Computed values

[r²SCAN+U] double perovskite Ba2MgMoO6: magnetization M = 0.00 μB per atom
[a Pourbaix diagram (r²SCAN+rVV10, with tabulated energies of ions and oxides)] YMn2O5(OH) (#8): highest atomic fraction in aqueous or gaseous species (excluding O and H atoms) at pH 14 over the potential range 0.6 to 1.5 V = 67 %, volume of O-bearing solid corrosion products normalised to the parent volume where the parent is least stable in the 0.6 to 1.5 V window at pH 14 = 0.6, maximum aqueous decomposition free energy ΔG_pbx between 0.6 and 1.5 V at pH 14 = 0.11 eV/atom
[r2SCAN meta-GGA] Pd5Bi (#189): magnetization M = 0.00 μB per atom
[r²SCAN+rVV10] Pt2SbTe2 (#160): ρ_calc = 10.57 g/cc, formation energy ΔE_cp relative to the most competing phases = 51 meV per atom, cohesive energy = 4.40 eV/atom, N(E_F) = 0.35 per eV per atom